formula, symmetry, system, functional, result, lab value
LaZnSbO, P4/nmm, N on O's site, HSE, acceptor ionization energy (-/0) 0.01 eV; transition level ε(-/0) measured down from the CBM 0.57 eV, -
SrPdPt2, R-3m, -, r²SCAN, B_0 137 GPa, -
La3Ir2Si4, #12, -, r²SCAN, reflectivity (450 nm) 43 %; reflectivity (550 nm) 48 %; reflectivity (633 nm) 50 %; reflectivity (650 nm) 49 %, -
β-gallium sesquiselenide, -, -, LDA, mean atomic volume 24 A^3/atom, volume 24.56 Å³/atom (diffraction)